DFT results

Sc3TiNi4 (P4/mmm) by r²SCAN → bulk modulus 127 GPa
Hf3TaMn4 (P4/mmm) by MACE-MPA-0 (machine-learned potential) → bulk modulus 160 GPa
NbRuCu (I4mm) by PBEsol → bulk modulus 220 GPa
Ni2CrO2(BO3) (Pbam) by r²SCAN+U → bulk modulus 199 GPa
CaFeP2O7 (P-1) by r²SCAN+U → bulk modulus 78 GPa
Li2Mg[B6O7(OH)6]2·2H2O (P-1) by r²SCAN+rVV10 → bulk modulus 33 GPa
BaPtIn3 (I4mm) by r²SCAN → bulk modulus 59 GPa
CsCl-type TiBe by r²SCAN → bulk modulus 130 GPa
Sm2Cu(SO4)2(TeO3)2 (P-1) by r²SCAN → bulk modulus 56 GPa
Mg5Rh4In (P4/mmm) by r²SCAN → bulk modulus 93 GPa
Fe4O5 (Cmcm) by PBE+U → bulk modulus 161 GPa; vs experiment: bulk modulus 185.7 GPa (high-pressure Fe4O5, X-ray diffraction under compression)
BaTeO3 (P21/m) by r²SCAN+rVV10 → bulk modulus 53 GPa